First-principles data

Compound & Space group & System & Functional & Volume per atom [Å³/atom] & experiment \\
\hline
C12H6N2O2S & No. 14 & under 6 GPa & r²SCAN+D4 & 8.7 & C12H6N2O2S (P21/c) at ambient pressure: volume 10.99 Å³/atom (120 K, diffraction) \\
CuSbS3 & No. 148 & - & r²SCAN+D4 & 20.8 & - \\